DFT results

Hf3NbN3 (space group R3m) was studied in optB88-vdW, where its density of states within about 0.2 eV of the Fermi energy equals 0.457 states/eV per atom.
The (101) surface of Hf4CoP (space group P4/mcc) (8.1 Å film) was studied in DFT (r2SCAN), where its density of states within about 0.2 eV of the Fermi energy equals 0.836 states/eV per atom.
Within DFT (r2SCAN), Pd4In3Sn2 (space group C2/m) is found to have a density of states within about 0.2 eV of the Fermi energy of 0.337 states/eV per atom.
Within r²SCAN+SOC, molybdenum monoboride (MoB) (space group I41/amd) (shear strain of +0.75% between the [110] and [001] directions) is found to have a density of states within about 0.2 eV of the Fermi energy of 0.321 states/eV per atom, an E(ε) − E(0) of 0.409 meV/atom and a shear stress of 1.696 GPa.
the CaCdPb(10-10) surface (space group P-62m) (20.0 Å slab) was studied in DFT (PBEsol), where its density of states within about 0.2 eV of the Fermi energy equals 0.291 states/eV per atom.
Within DFT (PBEsol), AgCo2Al3 (space group P4/mmm) is found to have a density of states within about 0.2 eV of the Fermi energy of 0.517 states/eV per atom, a Hill-averaged shear modulus GH of 68.18 GPa, a Hill-averaged Young's modulus of 177.8 GPa, an elastic stiffness c11 of 262.4 GPa, an elastic stiffness c12 of 91.91 GPa and an elastic stiffness c13 of 128.6 GPa.
CsCl-type ruthenium aluminide (under uniaxial strain of -1.2% in the [001] direction) was studied in hybrid DFT (HSE06), where its density of states within about 0.2 eV of the Fermi energy equals 0.621 states/eV per atom and its average band velocity magnitude at EF equals 6.782 10⁵ m/s.
Sr2IrZn (space group R3m) was studied in DFT (LDA), where its density of states within about 0.2 eV of the Fermi energy equals 0.669 states/eV per atom.
CrIr3 (space group Pm-3m) (+1.5% uniaxial strain along [111]) was studied in DFT (r2SCAN), where its density of states within about 0.2 eV of the Fermi energy equals 0.675 states/eV per atom, its average band velocity magnitude at EF equals 5.982 10⁵ m/s, its spin polarisation of the electronic states near the Fermi level equals 40.80 %, its maximum atom-resolved spin moment equals 2.430 Bohr magnetons, its E(ε) − E(0) equals 5.905 meV/atom and its axial stress under uniaxial loading (tensile positive) equals 8.940 GPa.
Within hybrid DFT (HSE06), VNi6Bi (space group P4/mmm) (-2% equibiaxial strain in (001)) is found to have a density of states within about 0.2 eV of the Fermi energy of 0.490 states/eV per atom, an E(ε) − E(0) of 7.655 meV/atom and a ⟨σ∥⟩ (tension positive) of -5.362 GPa.
Ag7Cu (space group P4/mmm) was studied in DFT (LDA), where its density of states within about 0.2 eV of the Fermi energy equals 0.273 states/eV per atom.
Within hybrid DFT (HSE06), the VPd(001) surface (space group P4/nmm) (17.8 Å slab) is found to have a density of states within about 0.2 eV of the Fermi energy of 0.941 states/eV per atom.
VPd3 (space group Pm-3m) (+2.4% biaxial strain in the (111) plane, other dimensions held) was studied in WC (remark: not the ground state), where its density of states within about 0.2 eV of the Fermi energy equals 1.272 states/eV per atom, its average band velocity magnitude at EF equals 2.105 10⁵ m/s, its spin polarisation of the electronic states near the Fermi level equals 86.55 % and its maximum atom-resolved spin moment equals 1.415 Bohr magnetons.
Within rev-vdW-DF2, Co2Sn3Pb (space group Fmm2) (at 6 GPa) is found to have a density of states within about 0.2 eV of the Fermi energy of 0.514 states/eV per atom.
Sc2SbSe (space group R-3m) was studied in SOGGA, where its density of states within about 0.2 eV of the Fermi energy equals 0.471 states/eV per atom, its average band velocity magnitude at EF equals 4.949 10⁵ m/s, its ħω_p (directional average) equals 4.107 eV, its bare in-plane plasma frequency ωp,ab equals 4.340 eV, its Drude plasma energy ħω_p along the c axis equals 3.598 eV and its direction-averaged ρλ equals 16.43 10⁻¹⁶ Ω m².
Within r²SCAN+SOC, Hf2Nb2N3 (space group Imm2) (lattice parameters set to Hf2W2N3 values) is found to have a density of states within about 0.2 eV of the Fermi energy of 0.362 states/eV per atom.
Within v2-sregTM, L10 NiPt (space group P4/mmm) is found to have a density of states within about 0.2 eV of the Fermi energy of 1.052 states/eV per atom, an average band velocity magnitude at EF of 3.942 10⁵ m/s, a spin polarisation of the electronic states near the Fermi level of -54.90 % and a maximum atom-resolved spin moment of 0.798 Bohr magnetons. When Ni0.5Pt0.5 (alloy, Fm-3m) is measured, the ordered moment is 0.28 μB (for Ni, magnetic diffuse neutron scattering).
GaSb (space group P2/m) was studied in WC, where its density of states within about 0.2 eV of the Fermi energy equals 0.456 states/eV per atom and its average band velocity magnitude at EF equals 10.67 10⁵ m/s.
BaIrIn2 (space group Cmcm) (3 GPa) was studied in DFT (r2SCAN), where its density of states within about 0.2 eV of the Fermi energy equals 0.423 states/eV per atom.
Within DFT (LDA), ZrCu2Ga (space group P63/mmc) is found to have a density of states within about 0.2 eV of the Fermi energy of 0.456 states/eV per atom.
Within TM, Zr5NbC2As2 (space group Amm2) (remark: doubtful) is found to have a density of states within about 0.2 eV of the Fermi energy of 0.374 states/eV per atom.
Ca2AgPt3 (space group R-3m) was studied in DFT (PBEsol), where its density of states within about 0.2 eV of the Fermi energy equals 0.553 states/eV per atom, its Hill-averaged shear modulus GH equals 55.78 GPa, its Hill-averaged Young's modulus equals 146.1 GPa, its elastic stiffness c11 equals 225.9 GPa, its elastic stiffness c12 equals 91.97 GPa and its elastic stiffness c13 equals 78.03 GPa.
CuTi2As3 (space group P-4m2) was studied in OFR2, where its density of states within about 0.2 eV of the Fermi energy equals 0.530 states/eV per atom.
A (100)-oriented film of CaFe2SiP (ca. 8 Å thick) was studied in hybrid DFT (HSE06), where its density of states within about 0.2 eV of the Fermi energy equals 0.176 states/eV per atom, its spin polarisation of the electronic states near the Fermi level equals 55.51 % and its maximum atom-resolved spin moment equals 2.803 Bohr magnetons.
A (10-10)-oriented film of Ba2LaAg6 (film thickness ca. 7 Å, Miller–Bravais indices {11-20} in the underlying hexagonal lattice) was studied in DFT (r2SCAN) (remark: doubtful), where its density of states within about 0.2 eV of the Fermi energy equals 0.677 states/eV per atom.
Within PBEsol+SOC, TiNbRh2Pt2Zn2 (space group C222) is found to have a density of states within about 0.2 eV of the Fermi energy of 0.379 states/eV per atom.
V2Cu3 (space group I4/mmm) (lattice parameters set to V2Co3 values) was studied in WC, where its density of states within about 0.2 eV of the Fermi energy equals 0.916 states/eV per atom.
U2Rh2Sn (space group P4/mbm) (+4.5% equibiaxial strain in (001)) was studied in DFT (r2SCAN), where its density of states within about 0.2 eV of the Fermi energy equals 1.200 states/eV per atom, its spin polarisation of the electronic states near the Fermi level equals 48.88 % and its maximum atom-resolved spin moment equals 1.799 Bohr magnetons. Experiment gives U2Rh2Sn (P4/mbm) an ordered moment of 0.53 μB (for U, at 1.9 K, by neutron diffraction, on a single crystal).
Within hybrid DFT (HSE06), La3Rh2NiSn3 (space group P-62m) is found to have a density of states within about 0.2 eV of the Fermi energy of 0.417 states/eV per atom, a Hill-averaged shear modulus GH of 43.81 GPa, a Hill-averaged Young's modulus of 114.2 GPa, an elastic stiffness c11 of 144.8 GPa, an elastic stiffness c12 of 66.81 GPa and an elastic stiffness c13 of 72.87 GPa.
Ta2In (space group I4/mmm) was studied in hybrid DFT (HSE06), where its density of states within about 0.2 eV of the Fermi energy equals 0.519 states/eV per atom, its average band velocity magnitude at EF equals 5.158 10⁵ m/s, its Hill-averaged shear modulus GH equals 85.23 GPa, its Hill-averaged Young's modulus equals 216.1 GPa, its elastic stiffness c11 equals 234.7 GPa and its elastic stiffness c12 equals 159.0 GPa.
LaYFe2CSi2 (space group Cm) (+2.4% uniaxial strain along [010], other dimensions held) was studied in DFT (r2SCAN), where its density of states within about 0.2 eV of the Fermi energy equals 0.427 states/eV per atom, its E(ε) − E(0) equals 7.393 meV/atom and its axial stress under uniaxial loading (tensile positive) equals 5.821 GPa.
Within DFT (PBEsol), InGa2NSb2 (space group Cm) is found to have a density of states within about 0.2 eV of the Fermi energy of 0.162 states/eV per atom.